{"formula": "K₃Gd(PO₄)₂", "sg": "P2₁/m", "xc": "r2SCAN meta-GGA", "bulk modulus [GPa]": 60}
{"formula": "Cu(CO)(HSO4)", "sg": "P21/c", "xc": "r²SCAN+rVV10", "nearest neighbours (H–O) [Å]": 1.00, "nearest neighbours (C–O) [Å]": 1.14, "nearest neighbours (S–O) [Å]": 1.46, "nearest neighbours (Cu–C) [Å]": 1.76}
{"formula": "Y₆SnGe₂Se₃", "sg": "C2/m", "xc": "r²SCAN+rVV10", "nearest neighbours (Y–Ge) [Å]": 2.87, "nearest neighbours (Y–Se) [Å]": 2.91, "nearest neighbours (Y–Sn) [Å]": 2.98}
{"formula": "CsRbCa₂Bi₂", "sg": "P4mm", "case": "at 300 K", "xc": "r²SCAN+rVV10", "lattice thermal conductivity within one 100 nm grain (a) [W/(m K)]": 1.4, "lattice thermal conductivity within one 100 nm grain (b) [W/(m K)]": 1.4, "lattice thermal conductivity within one 100 nm grain (c) [W/(m K)]": 0.53}
{"formula": "K₃Ca₂UTe₆", "sg": "C2/m", "xc": "r²SCAN+rVV10", "net magnetic moment [μB per atom]": 0.00}
{"formula": "SrLa₂Zn", "sg": "P4/mmm", "xc": "r2SCAN meta-GGA", "mean Bader basin volume (Sr) [Å³]": 30.5, "mean Bader basin volume (La) [Å³]": 42.8, "mean Bader basin volume (Zn) [Å³]": 32.3}
{"formula": "YMgB₄", "sg": "Pbam", "xc": "r2SCAN meta-GGA", "mean Bader basin volume (Y) [Å³]": 13.5, "mean Bader basin volume (Mg) [Å³]": 4.8, "mean Bader basin volume (B) [Å³]": 11.6}
{"formula": "Ge₂Hg₂S₃Te", "sg": "Cm", "xc": "DFT (PBEsol)", "volume [Å³ per atom]": 22.4}
{"formula": "YScO₂Se", "sg": "P2₁/m", "case": "conduction-band electrons", "xc": "HSE06+SOC", "Seebeck coefficient at 900 K (doping 1e+18 per cm³) [μV/K]": -659, "Seebeck coefficient at 900 K (doping 1e+19 per cm³) [μV/K]": -461, "Seebeck coefficient at 900 K (doping 1e+20 per cm³) [μV/K]": -268, "Seebeck coefficient at 900 K (doping 1e+21 per cm³) [μV/K]": -110}
{"formula": "BaBiSe₃", "sg": "C2/m", "xc": "HSE06 hybrid DFT", "calculated band gap [eV]": 1.44, "lab value": "BaBiSe3 (orthorhombic BaBiSe3 type, P212121): band gap = 0.9 eV (powder, 300 K, diffuse reflectance)"}
{"formula": "Cs3Mg2H7", "sg": "I4/mmm", "xc": "r2SCAN meta-GGA", "electron mass (in the ab plane) [m_e]": 0.51, "electron mass (along c) [m_e]": 19}
{"formula": "MgVF₅", "sg": "P2₁/c", "xc": "r²SCAN+U", "electron density of states mass [m_e]": 25, "effective density of conduction states at 300 K [per cm³]": 3.2e+21, "distance to the next conduction band of its spin [eV]": 0.00, "distance to the conduction bottom of the other spin [eV]": 1.26, "hole density of states mass [m_e]": 28, "effective density of valence states at 300 K [per cm³]": 3.7e+21}
{"formula": "Sr2Sb", "sg": "I4/mmm", "xc": "MACE-MPA-0 (machine-learned potential)", "volume [Å³ per atom]": 37.8, "lab value": "volume = 36.29 Å³/atom (diffraction)"}
{"formula": "Ti₂CrCo", "sg": "P4/mmm", "xc": "r²SCAN+SOC", "orbital moments (spins along c, Co) [μB]": 0.037, "orbital moments (spins along a, Ti) [μB]": -0.007, "orbital moments (spins along a, Co) [μB]": 0.038}
{"formula": "Bi₂Se₃", "sg": "C2/m", "case": "Bi vacancy, site 4i at 0.02 0 0.29, in the growth that favours it most", "xc": "r²SCAN+rVV10 with HSE06 band edges", "formation energy with Fermi level in mid gap [eV]": 0.91}
{"formula": "KErO2", "sg": "R-3m", "case": "electrons", "xc": "r²SCAN+SOC", "Seebeck coefficient at 300 K (doping 1e+18 per cm³) [μV/K]": -543, "Seebeck coefficient at 300 K (doping 1e+19 per cm³) [μV/K]": -346, "Seebeck coefficient at 300 K (doping 1e+20 per cm³) [μV/K]": -162, "Seebeck coefficient at 300 K (doping 1e+21 per cm³) [μV/K]": -47}
{"formula": "PdSi₄P₄", "sg": "P1", "case": "at 300 K", "xc": "r2SCAN meta-GGA", "lattice thermal conductivity [W/(m K)]": 12, "isotopically pure lattice thermal conductivity [W/(m K)]": 12, "lattice thermal conductivity in 100 nm grains [W/(m K)]": 5.3, "lattice thermal diffusivity [mm²/s]": 6.2, "isochoric heat capacity [MJ/(m³ K)]": 1.91, "heat capacity weighted anharmonic linewidth percent of frequency": 0.72}
{"formula": "ScIn₃S₆", "sg": "P2₁/m", "xc": "r2SCAN meta-GGA", "hole mass (along b) [m_e]": 0.94, "hole mass (at 9° from the normal to the ab plane) [m_e]": 1.5, "hole mass (at 9° from a) [m_e]": 6.0}
{"formula": "Cs2OsCl6", "sg": "I4/mmm", "xc": "HSE06 hybrid DFT", "calculated least direct gap [eV]": 1.60}
{"formula": "BaCaCdSb2", "sg": "Cmc21", "xc": "r2SCAN meta-GGA", "r2SCAN gap without the coupling [eV]": 0.60}
{"formula": "CaV₄O₄(PO₄)₄", "sg": "P1̄", "xc": "HSE06 hybrid DFT", "sizes of the largest moments within atomic spheres (V) [μB]": 0.77}
{"formula": "TaNb₃Ni₂", "sg": "Fmm2", "xc": "BEEF-vdW", "density of states within about 0.2 eV of the Fermi level [states/eV per atom]": 1.180}
{"formula": "Mn₃O₄F₂", "sg": "P1̄", "xc": "r²SCAN+U", "mean electron effective mass [electron masses]": 1.60}
{"formula": "R-3 Y6WO12(10-11) on C2/m AlNbO4(110)", "xc": "r²SCAN+rVV10", "work of separation [J/m²]": 1.81, "shortest distance across [Å]": 1.86, "interface dipole [eV]": -1.23}
{"formula": "orthorhombic Mn₃V₂O₈", "case": "at 300 K", "xc": "r²SCAN+U", "lattice thermal conductivity (a) [W/(m K)]": 4.0, "lattice thermal conductivity (b) [W/(m K)]": 3.7, "lattice thermal conductivity (c) [W/(m K)]": 4.5}
{"formula": "HfPtS₄", "sg": "P3̄m1", "case": "-2% biaxial strain in the (0001) plane", "xc": "HSE06+D3", "calculated band gap [eV]": 1.43}
{"formula": "TiSe₂", "sg": "P6₃mc", "case": "-0.8% biaxial strain in the (0001) plane", "xc": "r²SCAN+D3(BJ)", "volume [Å³ per atom]": 21.9, "lab value": "unstrained TiSe2 (P-3m1): volume = 21.80 Å³/atom (diffraction)"}
{"formula": "CsKZrS₃", "sg": "C2/c", "case": "antisite K on the Zr sublattice, in the growth that favours it most", "xc": "r²SCAN+rVV10 with HSE06 band edges", "remark": "further charges may be stable", "formation energy with Fermi level in mid gap [eV]": 1.07}
{"formula": "Ta9NbSeS3", "sg": "P4mm", "xc": "r²SCAN+rVV10", "elastic constant (C11) [GPa]": 265, "elastic constant (C12) [GPa]": 139, "elastic constant (C13) [GPa]": 45.6, "elastic constant (C33) [GPa]": 113, "elastic constant (C44) [GPa]": 37.0, "elastic constant (C66) [GPa]": 113}
{"formula": "RaAgSF", "sg": "P4/nmm", "xc": "PET-MAD-S 1.6 (machine-learned potential)", "shear modulus (Hill average) [GPa]": 18.25, "Young's modulus (Hill average) [GPa]": 48.79, "elastic constant C11 [GPa]": 87.00, "elastic constant C12 [GPa]": 27.73, "elastic constant C13 [GPa]": 39.63, "elastic constant C33 [GPa]": 61.50}
{"formula": "BaLaZnTaO₆", "sg": "P2₁", "xc": "HSE06 hybrid DFT", "net magnetic moment [μB per atom]": 0.00}
{"formula": "MnCr₃P₆Te₂O₂₄", "sg": "P1", "xc": "r²SCAN+U", "hole mass (at 3° from [01−1]) [m_e]": 11, "hole mass (at 10° from [111]) [m_e]": 42}